First-principles data

In the lab, CaMnSi2O6 (C2/c) shows a volume of 11.48 Å³/atom (diffraction). CaMnSi$_{2}$O$_{6}$ (space group C2/c) was studied in PBE, where its volume equals 11.9 Å3/atom.
Sc$_{2}$MoB$_{6}$ (space group P6/mmm) was studied in PBEsol, where its enthalpy of formation equals -0.86 eV atom⁻¹.